Cu3SbSe4 (I-42m, 16 atoms per cell) | measured | unit cell volume 361.5 Å³
DyAsO4 (I41/amd, Z = 4, diffraction) | measured | unit cell volume 314.5 Å³